[DFT-r2SCAN] Y2AuAl6Si4 (R-3m, rhombohedral): N(E_F) = 0.22 per eV per atom
[DFT-r2SCAN] Sc4IrBi (P21/m, monoclinic): net magnetic moment μ = 0.2 μB/atom
[DFT-r2SCAN] Ag2HgGeS4 (Pc, monoclinic), (010) surface: surface ionization potential = 5.9 eV
[BLYP] cesium silver antimony chloride double perovskite (Fm-3m, cubic): unit cell dimension a = 11.101 angstrom; vs measured: a = 10.701 Å (powder X-ray diffraction)
[DFT-r2SCAN] Y3Pt2AuZn3 (P-62m, hexagonal): elastic shear modulus = 34.2 GPa, Young's modulus = 92.7 GPa, Poisson's ratio ν = 0.35, ρ = 9.79 g/cm³, bulk modulus −V(∂P/∂V) = 106 GPa, elastic anisotropy (universal index) = 0.27
[r2SCAN+rVV10] La3Sc2Se7 (C2/m, monoclinic): stiffness coefficient c11 = 92.0 GPa, stiffness coefficient c12 = 48.5 GPa, stiffness coefficient c13 = 56.5 GPa, stiffness coefficient c22 = 123 GPa, stiffness coefficient c23 = 43.4 GPa, stiffness coefficient c33 = 94.8 GPa
[DFT-r2SCAN] Mg5In2Sn (Immm, orthorhombic): unscreened plasma frequency = 7.26 eV, root-mean-square Fermi velocity = 11.2 ×10⁵ m/s, λ × ρ_0 = 10.9 ×10⁻¹⁶ Ω m², minimum plasma energy ħω_p = 7.11 eV, ω_p,max = 7.50 eV, ρλ product along the best axis = 10.5 ×10⁻¹⁶ Ω m²
[r2SCAN, against HSE06's band edges] Al6TeO12 (R-3, rhombohedral), point defect Be_Al: acceptor ionization energy = 1.98 eV, depth ΔE of the deepest defect level from the closer of E_c and E_v = 1.98 eV
[DFT-r2SCAN] TaNbRu4Cu2 (I4/mmm): wavenumber of the lowest-lying optical phonon at the Brillouin zone centre (negative if imaginary) = 79.14 cm⁻¹
[r2SCAN shifted to the HSE06 gap] Li2BiSbSe4 (P2/m, monoclinic): refractive index at 589 nm normal to the bc plane = 4.01, refractive index at 589 nm for light polarized along c = 4.73, n (E ∥ b, λ = 589 nm) = 4.76
[r2SCAN+rVV10 with HSE06 band edges] Bi3B5O12 (Pnma, orthorhombic), point defect H_i, Δμ at the growth limit of lowest defect ΔH_f: defect formation energy ΔH_D,q (q = +1, E_F = E_V) = -1.88 eV, defect formation energy ΔH_D,q (q = -1, E_F = E_V) = 4.31 eV
[DFT-r2SCAN] Sr2HgSn (Pm-3m, cubic): formation energy = -0.7 eV per atom
[rev-vdW-DF2] AlGeTe3 (P-31m, trigonal): wavenumber of the lowest-lying optical phonon at the Brillouin zone centre (negative if imaginary) = 52.08 cm⁻¹
[DFT-PBEsol] KScTe4 (P4/nbm, tetragonal) (remark: without LO-TO splitting): top zone-centre optical mode = 206 cm⁻¹
[the study of a defect (r2SCAN, against HSE06's band edges)] ZrO2 (Pca21), Sc on Zr's site: defect formation energy at mid-gap under the most favorable growth conditions = -0.15 eV, mid-gap defect formation energy minimised over sites and allowed chemical potentials = -0.15 eV
[DFT (LDA)] titanium(IV) sulfide (P63mc, hexagonal), +1.6% isotropic strain within the (0001) plane: wavenumber of the lowest-lying optical phonon at the Brillouin zone centre (negative if imaginary) = 27.96 cm⁻¹